Compound  Space group  System  Method  Remark  Result
monoclinic HfO2  P21/c  Ca on Hf's site next to S on O's site  HSE  -  (0/+2) level relative to the valence band maximum 1.95 eV; (0/+2) level's depth below the conduction band minimum 3.74 eV; (-2/0) level relative to the valence band maximum 2.72 eV; (-2/0) level's depth below the conduction band minimum 2.97 eV
HfTiAl  P6₃/mmc  -  r²SCAN  -  compression modulus 119 GPa
Nb₅In₁₁  P4mm  -  GGA-PBEsol  -  electronic DOS in a window of about ±0.4 eV centered on the Fermi energy 0.546 states/eV per atom
ZnInF₅  C2/c  -  GGA-PBEsol  -  compression modulus 95 GPa
Cu2HgSnTe3Se  Cm  holes  r2SCAN+SOC  The undoped crystal's own electrons and holes change the coefficient by 10 μV/K or more up to 10²⁰ per cm³ at 300 K, up to 10²⁰ at 600 K and up to 10²⁰ at 900 K, and the second set's often at heavier doping and lower temperature too. Those values, of which some even have their sign reversed, hang on the overlap, and on giving electrons and holes the same relaxation time. r2SCAN can close a real gap. HSE06 gives these bands a gap of 0.15 eV  Seebeck coefficient α for a doping density of 1e+18/cm³ at 900 K -20 μV/K; Seebeck coefficient α for a doping density of 1e+19/cm³ at 900 K -14 μV/K; Seebeck coefficient α for a doping density of 1e+20/cm³ at 900 K 41 μV/K; Seebeck coefficient α for a doping density of 1e+21/cm³ at 900 K 105 μV/K
TiFeIrIn  F-43m  Pt at the Ir position (Pt_Ir), 1 of 8 replaced  GGA-PBEsol  -  lattice parameter along the a axis 6.155 Å; average distance from the impurity site to the 8 nearest atoms 2.687 Å; ΔV_atom/V_atom 0.508 %
zircon-type HfSiO₄  -  pH: 7  a Pourbaix diagram (r2SCAN, with tabulated energies of ions and oxides)  -  aqueous decomposition free energy ΔG_pbx at 1.23 V and pH 7 0.00 eV/atom; fraction of non-O, non-H atoms dissolved or released as gas at pH 7 and 1.23 V 0.00 %; volume of O-bearing solid corrosion products normalized to the volume of material consumed (pH 7, 1.23 V) 0.0
Mg₃V₂O₈  Cmce  electron transport  HSE06+SOC  The electrons are so heavy that they may hop rather than move in bands, which the calculation assumes  Seebeck coefficient α for a doping density of 1e+18/cm³ at 600 K -823 μV/K; Seebeck coefficient α for a doping density of 1e+19/cm³ at 600 K -624 μV/K; Seebeck coefficient α for a doping density of 1e+20/cm³ at 600 K -426 μV/K; Seebeck coefficient α for a doping density of 1e+21/cm³ at 600 K -230 μV/K
Ir₂O₅  C2/c  -  r²SCAN  -  elastic stiffness constant C44 177 GPa; elastic stiffness constant C55 75.7 GPa; elastic stiffness constant C66 93.2 GPa; elastic stiffness constant C15 52.2 GPa; elastic stiffness constant C25 -11.6 GPa; elastic stiffness constant C35 4.0 GPa
MgNi₃C  Pm-3m  -  r²SCAN  -  on-site magnetic moment m_Ni 0.16 Bohr magnetons; on-site magnetic moment m_C 0.04 Bohr magnetons
CsZr₄Si₄Te₄  Cmmm  -  r²SCAN  -  compression modulus 41 GPa
Ag₂InGaS₄  I-4  interstitial H (Hᵢ), optimal growth conditions for forming the defect  r2SCAN with HSE06 band edges  -  energy of formation for net charge +1 with the electron chemical potential at the VBM 0.28 eV; energy of formation for net charge -1 with the electron chemical potential at the VBM 3.67 eV
CaYPd₂  P4/mmm  -  r²SCAN  -  hyperbolic bandwidth 0.00 eV; mean imaginary part of the interband dielectric function from 800 to 2500 nm 23
Zn2GeSiP4  I-4  -  r²SCAN  -  magnetization M 0.00 μ_B/atom
TiFeRhGa  F-43m  -  r²SCAN  -  mean Ti on-site force constant 185 N/m; mean Fe on-site force constant 163 N/m; mean Rh on-site force constant 219 N/m; mean Ga on-site force constant 163 N/m
MgHfNi₂Bi₂  I-42d  -  r²SCAN  -  root-mean-square displacement of bismuth along the c axis at 298 K 0.071 Å; rms displacement of Bi perpendicular to c at 298 K 0.072 Å